Calculated properties

Formula, Symmetry, System, observed, Theory, Result
KMgScN2, P-4m2, -, -, DFT (PBE), calculated widest band gap in the vicinity of the Fermi level 1.565 eV; calculated energy of the lowest unoccupied state relative to the highest occupied state 1.565 eV
lutetium rubidium telluride (LuRbTe2), I4/mcm, -, -, HSE06@PBE, calculated min. direct gap 2.567 eV
CaIrCd2, Cmcm, -, -, r2SCAN meta-GGA, formation energy -0.28 eV atom⁻¹
InB2N2P, P3m1, -, -, DFT (PBE), mean atomic volume 11.3 A^3/atom
Ta-Mo compound TaMo2, I4/mmm, using the TaNi2 cell parameters, -, WC, "near-Fermi-level density of states (DOS, window half-width ≈ 0.2 eV) 0.606 states/eV per atom; mean carrier speed at the Fermi energy 7.428 10⁵ m/s"
strontium nickel manganese oxide (Sr2NiMnO6), R-3m, -, -, r2SCAN meta-GGA, formation energy -2.24 eV atom⁻¹
Al3PAsSb, Imm2, -, -, PET-OMAD-S (machine-learned potential), Debye temperature from elastic constants 348.9 K
fluorite-type LaH2, Fm-3m, +3% biaxial strain in the (001) plane, unstrained LaH2 (Fm-3m): volume 15.17 Å³/atom (diffraction), DFT (PBEsol), mean atomic volume 14.9 A^3/atom
ScB2O4F, Amm2, -, -, HSE06 hybrid DFT, calculated band gap E_g 6.27 eV
scandium palladium phosphide (ScPdP), F-43m, -, -, r2SCAN+rVV10, calculated band gap E_g 0.67 eV
strontium nickel germanide (SrNi2Ge), R-3m, -, -, DFT (PBEsol), electrical resistivity due to phonon scattering at room temperature along the least resistive direction 7.66 μΩ cm; resistivity anisotropy ρ_max/ρ_min 12.43; phonon-limited electrical resistivity at 77 K from the Ziman formula 1.92 μΩ cm; phonon-limited (1/ρ)(dρ/dT) at room temperature 0.36 % per K; Drude transport lifetime τ_tr at room temperature 15.0 fs; Drude plasma frequency ω_p from PBEsol 5.43 eV
TiCrCl6, C2, "sheet, 2 layers", -, rev-vdW-DF2, energy of cleavage 0.21 J m-2
MgGe(BO3)2, R-3, -, -, HSE06 hybrid DFT, calculated band gap E_g 6.60 eV
NaTiON, Pmmn, -, -, r2SCAN meta-GGA, magnetic moment per atom 0.00 μB/atom
sodium iron nickel oxide (Na3Fe2NiO6), C2/m, -, -, r2SCAN meta-GGA, magnetic moment per atom 0.92 μB/atom
scandium gallium oxide (Sc3Ga5O12), Pm, -, -, an optimally tuned hybrid with spin-orbit coupling, calculated band gap E_g 5.73 eV
LiPN2, I-42d, -, "a = 4.575, c = 7.118 Å", DFT (PBEsol), lattice parameter along the a axis 4.532 Å; c-axis length 7.244 Å; crystal density 2.943 g/cm^3; mean nearest-neighbour distance 1.753 Å; shortest P–X distance (X in the first shell) 1.643 Å; maximum first-shell P–neighbour separation r_max 1.643 Å
B4 zinc(II) oxide, -, biaxially strained by +1.2% in the (0001) plane, unstrained ZnO (P63mc): electron mass 0.27 m_e (mean value), DFT (PBEsol), m_e* 0.13 m0
Ta-Al compound TaAl, Pm-3m, -, -, DFT (PBEsol), mean atomic volume 16.3 A^3/atom
"SiC: 4H-SiC with 4 C and 1 H added, structure 5d3fd5", -, -, -, PBEsol, E_rel (start = 0) -0.33 eV
sodium silver bromide (Na3AgBr4), Pm-3m, -, -, DFT (PBE), bulk modulus B 24 GPa
SrAgP, P63/mmc, -, -, PET-OMAD-S (machine-learned potential), isotropic shear modulus μ (Hill approximation) 39.18 GPa; E_Hill 96.52 GPa; second-order elastic constant C11 141.1 GPa; second-order elastic constant C12 47.90 GPa; second-order elastic constant C13 27.84 GPa; second-order elastic constant C33 79.19 GPa
ScGaN2, R-3m, -0.5% biaxial strain in the (0001) plane, -, DFT-LDA, calculated min. direct gap 2.790 eV
Mn-Co-Ga compound MnCo4Ga3, Im-3m, -, -, DFT (PBE), largest atom-resolved magnetic moment 2.92 Bohr magnetons; J_s 0.54 T; magnitude of the spin polarization at the Fermi level 29 %; energy of the lowest non-ferromagnetic order relative to the ferromagnetic state 66 meV per magnetic atom